In the lab, CaSiF6 (phase not stated) shows a density of 2.66 g/cm³ (291 K).
Q: What does HSE06 give for CaSiF₆ (R3̄, rhombohedral)?
A: The theoretical Eg^dir is 9.72 eV, the crystallographic density Dx is 2.50 g/cm3 and the E_hull (compound itself excluded from the hull) is -68 meV per atom.

In experiments on Na2BeF4 (Pnma), the density is 2.47 g/cm³.
Task: estimate the r²SCAN+rVV10 result for Na₂BeF₄ (Pnma, orthorhombic).
Answer: crystallographic density Dx 2.71 g/cm3, E_hull (compound itself excluded from the hull) 7 meV per atom and atomization energy per atom 4.65 eV per atom

Q: What does PET-MAD corrected by r²SCAN, by classical dynamics give for PbLaSnF₇ (Cm, monoclinic) (element: F, temperature: 800, vacancies: 0)?
A: The log₁₀ F tracer diffusivity (or upper bound) in the defect-free crystal at 800 K from MD with a DFT-corrected potential is -4.99 cm²/s, the log₁₀ of the 800 K F ionic conductivity σ (defect-free lattice, may be an upper limit) is 0.32 log₁₀ of S/cm and the Arrhenius barrier E_act for F diffusion in the ideal crystal, by MD with a DFT-corrected force field is 0.29 eV.

Experimentally, CdTiO3 (R-3) has a volume of 11.85 Å³/atom (diffraction).
Q: What does r²SCAN+rVV10 give for ilmenite CdTiO₃ (R3̄, rhombohedral)?
A: The volume per atom is 12 Å3/atom.

Q: What does PBEsol give for ZrTi2C3 (P-3m1)?
A: The formation energy per atom is -0.9 eV per atom.

Task: estimate the r2SCAN result for rocksalt NbC (Fm3̄m, cubic).
Answer: density of states within about 0.2 eV of the Fermi energy 0.354 states/eV per atom, mean magnitude of the group velocity on the Fermi surface 8.445 10⁵ m/s, unscreened plasma energy averaged over polarisation directions 7.652 eV and orientation-averaged ρλ product 7.196 10⁻¹⁶ Ω m²

Task: estimate the r2SCAN result for HfTa4C5 (I4/m).
Answer: bulk elastic modulus 322 GPa

In experiments on HfO2 (P21/c), the volume is 11.53 Å³/atom (diffraction).
Q: What does PBEsol give for rutile HfO₂ (P4₂/mnm, tetragonal)?
A: The volume per atom is 12 Å3/atom.

Task: estimate the r2SCAN result for LiIr₂Sb (I4/mmm, tetragonal).
Answer: volume per atom 15 Å3/atom

Q: What does r²SCAN+rVV10 give for alpha-BaTi(PO₄)₂?
A: The crystallographic density Dx is 3.82 g/cm3, the E_hull (compound itself excluded from the hull) is -33 meV per atom and the atomization energy per atom is 6.10 eV per atom.

Q: What does r2SCAN give for YZr₄Pb₃Se (Cmcm, orthorhombic)?
A: The shear modulus is 61 GPa and the Young's modulus of elasticity is 152 GPa.

Q: What does r2SCAN give for Co₂NiBe₂B (P3̄m1, trigonal)?
A: The formation energy per atom is -0.3 eV per atom.

Task: estimate the r²SCAN+rVV10 result for KLi5O3 (P21/m).
Answer: formation energy per atom -1.8 eV per atom

Experimentally, Ti2CN (alloy, Fm-3m) has a Young's modulus of 430 GPa (sound velocity).
Q: What does r2SCAN give for Ti₂CN (P6₃/mmc, hexagonal)?
A: The shear modulus is 187 GPa and the Young's modulus of elasticity is 457 GPa.

Q: What does r2SCAN give for Li2MgGe (F-43m)?
A: The crystallographic density Dx is 2.80 g/cm3, the E_hull (compound itself excluded from the hull) is 10 meV per atom and the atomization energy per atom is 2.56 eV per atom.

Q: What does HSE06 give for SrPdCl₄ (I4/mcm, tetragonal)?
A: The theoretical Eg^dir is 2.62 eV.

Q: What does r2SCAN give for Sr₂(O₂)F₂ (C2/m, monoclinic)?
A: The volume per atom is 15 Å3/atom.

Q: What does PBE give for MgGeN₂ (R3m, rhombohedral)?
A: The minimum optical phonon frequency ω_min at the Γ point (imaginary modes negative) is 152.5 cm^-1.

Q: What does HSE06 give for Ba2Bi2Te2S3 (P-4m2)?
A: The theoretical electronic band gap is 0.8 eV.

Q: What does r2SCAN give for CaY₂Pd₂ (C2/m, monoclinic)?
A: The volume per atom is 26 Å3/atom.

Task: estimate the r2SCAN result for Ti₂SnN (P6₃/mmc, hexagonal).
Answer: crystallographic density Dx 6.54 g/cm3, E_hull (compound itself excluded from the hull) 9 meV per atom, atomization energy per atom 5.51 eV per atom and electronic DOS g(EF) 0.72 per eV per atom

Task: estimate the r2SCAN result for CaSc₂O₄ (Pnma, orthorhombic).
Answer: maximum eigenvalue of the hole effective-mass tensor 4.68 m0, splitting between the top two valence bands at the VBM 0.10 eV, minimum energy separation to the next conduction band for states near the CBM 0.20 eV, smallest energy separation to the next band among states near the valence band maximum 0.00 eV, magnitude of the exchange splitting of the conduction band edge 0.00 eV and abs(Ev↑ − Ev↓) 0.00 eV

Task: estimate the PBE result for Ta2HfNbV2C4 (Pm) (1 + 1 superlattice).
Answer: formation energy per atom -0.6 eV per atom

In experiments on Sn (I41/amd), the bulk modulus is 58.2 GPa (cast).
Q: What does vdW-DF-cx give for hexagonal diamond Sn (P6₃/mmc, hexagonal)?
A: The bulk elastic modulus is 41 GPa.

As measured, SrSe (Fm-3m) has a volume of 30.23 Å³/atom (diffraction).
Task: estimate the PET-OMAD-S (machine-learned potential) result for rocksalt SrSe.
Answer: volume per atom 30 Å3/atom

Task: estimate the r2SCAN result for Hg₃Te₂Br₂ (I2₁3, cubic).
Answer: formation energy per atom -0.4 eV per atom

Task: estimate the MACE-MPA-0 (machine-learned potential) result for Ti2Cd (I4/mmm) (-0.8% biaxial strain in the (001) plane).
Answer: minimum optical phonon frequency ω_min at the Γ point (imaginary modes negative) 104.7 cm^-1

Experimentally, RbGeBr3 (Pna21) has a volume of 34.80 Å³/atom (diffraction).
Q: What does PET-OMAD, anharmonic (SCPH), at 300 K (on a structure that the potential relaxed and DFT didn't) give for cubic perovskite RbGeBr₃ (temperature: 300)?
A: The V(300 K) from SCPH with an ML potential is 33.38 Å3/atom.

Measurements on Si (Fd-3m) at ambient pressure find a longitudinal speed of sound of 8600 m/s, or 8.6 km/s, a transverse speed of sound of 5.34 km/s and a Debye temperature of 645 K (compiled low-temperature limit).
Task: estimate the PET-OMAD-S (machine-learned potential) result for c-Si (pressurized to 6 GPa).
Answer: longitudinal sound speed in the polycrystalline material 8.557 km/s, transverse sound velocity vt of the polycrystalline aggregate 4.551 km/s and Debye temperature (elastic) 568.5 K

Task: estimate the GFN1-xTB (tight binding) result for RuO₂ (P4₂/mnm, tetragonal) (under uniaxial strain of -0.5% in the [110] direction).
Answer: elastic strain energy 0.072 meV per atom and σ (uniaxial, tension positive) -1.098 GPa

As measured, RbBr (Fm-3m) has a density of 3.35 g/cm³ (single crystal, 300 K) and a cohesive energy of 3.05 eV per atom.
Task: estimate the r²SCAN+rVV10 result for RbBr (P6₃/mmc, hexagonal).
Answer: crystallographic density Dx 3.42 g/cm3, E_hull (compound itself excluded from the hull) 28 meV per atom and atomization energy per atom 3.11 eV per atom

Task: estimate the r2SCAN result for PbCu2O2 (C2/c).
Answer: crystallographic density Dx 8.09 g/cm3, E_hull (compound itself excluded from the hull) 11 meV per atom and atomization energy per atom 4.05 eV per atom